Simulation summary

crystal; symmetry; theory; result; observed
orthorhombic AsCsP2Rb; #69; r²SCAN; "hole mass in the heaviest direction 1.253 mₑ; holes' distance to the next band at their edge 1.01 eV; complexity factor of the electrons 2.7"; -
orthorhombic N2SiZn; -; r²SCAN; "hole mass in the heaviest direction 4.42 mₑ; holes' distance to the next band at their edge 0.00 eV; electrons' least distance to the next band, among the states near their edge 2.01 eV; holes' least distance to the next band, among the states near their edge 0.00 eV"; -
CaMg2Bi2; P-3m1; r2SCAN+rVV10; "hole mass in the heaviest direction 0.73 mₑ; holes' distance to the next band at their edge 0.12 eV; electrons' least distance to the next band, among the states near their edge 0.75 eV; holes' least distance to the next band, among the states near their edge 0.04 eV; mean mass of the heavier carrier 0.31 mₑ; contrast between the electrons' and the holes' directions 33.8"; hole mass = 0.46 m_e (single crystal, density-of-states mass from room-temperature Seebeck and Hall data)
monoclinic BrINbSe2; #8; r2SCAN+rVV10; "hole mass in the heaviest direction 4.26 mₑ; holes' distance to the next band at their edge 0.76 eV; electrons' least distance to the next band, among the states near their edge 0.52 eV; holes' least distance to the next band, among the states near their edge 0.63 eV; mean hole mass within the layers 2.03 mₑ"; -
orthorhombic LiO4SbZn; #74; r²SCAN; "hole mass in the heaviest direction 43.29 mₑ; holes' distance to the next band at their edge 0.18 eV; electrons' least distance to the next band, among the states near their edge 2.32 eV; holes' least distance to the next band, among the states near their edge 0.04 eV"; -
beta-SSn; #63; r²SCAN; "hole mass in the heaviest direction 0.60 mₑ; holes' distance to the next band at their edge 1.59 eV; electrons' least distance to the next band, among the states near their edge 2.62 eV; holes' least distance to the next band, among the states near their edge 1.28 eV; mean electron mass within the layers in r2SCAN 0.82 mₑ"; SSn (orthorhombic, Pnma): hole mass = 0.95 m_e (density-of-states)
SbBr3; P212121; r2SCAN+D3; "hole mass in the heaviest direction 5.378 mₑ; holes' distance to the next band at their edge 0.05 eV; ratio of the heavier carrier's mean mass to the lighter one's 3.09; mean mass of the heavier carrier 2.48 mₑ"; -
Ba3PbS4; I4/mmm; r²SCAN; "hole mass in the heaviest direction 3.06 mₑ; holes' distance to the next band at their edge 0.69 eV; electrons' least distance to the next band, among the states near their edge 0.00 eV; holes' least distance to the next band, among the states near their edge 0.55 eV"; -
ilmenite-type GeO3Zn; -; r²SCAN; "hole mass in the heaviest direction 4.61 mₑ; holes' distance to the next band at their edge 0.33 eV; electrons' least distance to the next band, among the states near their edge 3.65 eV; holes' least distance to the next band, among the states near their edge 0.00 eV; distance from the electrons' edge to the other spin's 0.00 eV; distance from the holes' edge to the other spin's 0.00 eV"; -
chlorargyrite (AgCl); -; r²SCAN; "hole mass in the heaviest direction 0.81 mₑ; holes' distance to the next band at their edge 0.00 eV; electrons' least distance to the next band, among the states near their edge 5.00 eV; holes' least distance to the next band, among the states near their edge 0.00 eV"; -
tetragonal InLiO2; -; r2SCAN+rVV10; "hole mass in the heaviest direction 43.92 mₑ; holes' distance to the next band at their edge 0.14 eV; electrons' least distance to the next band, among the states near their edge 3.34 eV; holes' least distance to the next band, among the states near their edge 0.00 eV; distance from the electrons' edge to the other spin's 0.00 eV; distance from the holes' edge to the other spin's 0.00 eV"; -
trigonal Au3RbSe2; #164; r2SCAN+rVV10; "hole mass in the heaviest direction 0.96 mₑ; holes' distance to the next band at their edge 0.00 eV; electrons' least distance to the next band, among the states near their edge 1.07 eV; holes' least distance to the next band, among the states near their edge 0.00 eV; mean mass of the heavier carrier 0.48 mₑ; contrast between the electrons' and the holes' directions 1.8"; -